C12H20N2NiO12 (P-1, Z = 1, 100 K, diffraction) was studied experimentally, and its volume of the conventional unit cell equals 410 Å³. As measured, La2O3 (hexagonal, P-3m1, Z = 1) is found to have a volume of the conventional unit cell of 82 Å³. VAl3 (TiAl3 type (D0_22), I4/mmm, 16 atoms per cell, face-centred F4/mmm cell) was studied experimentally, and its volume of the conventional unit cell equals 236 Å³. NdCu2Sn2 (CaBe2Ge2 type, P4/nmm, Z = 2) was studied experimentally, and its volume of the conventional unit cell equals 202 Å³. MnYb2Se4 (spinel, Fd-3m, 56 atoms per cell) was studied experimentally, and its volume of the conventional unit cell equals 1490 Å³. As measured, RbAuF4 (I4/mcm, Z = 4, diffraction) is found to have a volume of the conventional unit cell of 453 Å³. As measured, ZrNBr (R-3m, hexagonal axes, Z = 6, single crystal, single-crystal X-ray diffraction) is found to have a volume of the conventional unit cell of 336 Å³. As measured, VN (B1 (rock-salt), Fm-3m, 8 atoms per cell, approximate composition) is found to have a volume of the conventional unit cell of 70 Å³. TiNiO3 (R-3, hexagonal axes, Z = 6, diffraction) was studied experimentally, and its volume of the conventional unit cell equals 304 Å³. C7H9N (Fdd2, Z = 8, 120 K, diffraction) was studied experimentally, and its volume of the conventional unit cell equals 1290 Å³. CaMnO3 (Pnma, Z = 4, polycrystal, 97% dense, 295 K, X-ray diffraction) was studied experimentally, and its volume of the conventional unit cell equals 208 Å³. UAl2 (MgCu2 type (C15), Fd-3m, 24 atoms per cell) was studied experimentally, and its volume of the conventional unit cell equals 468 Å³.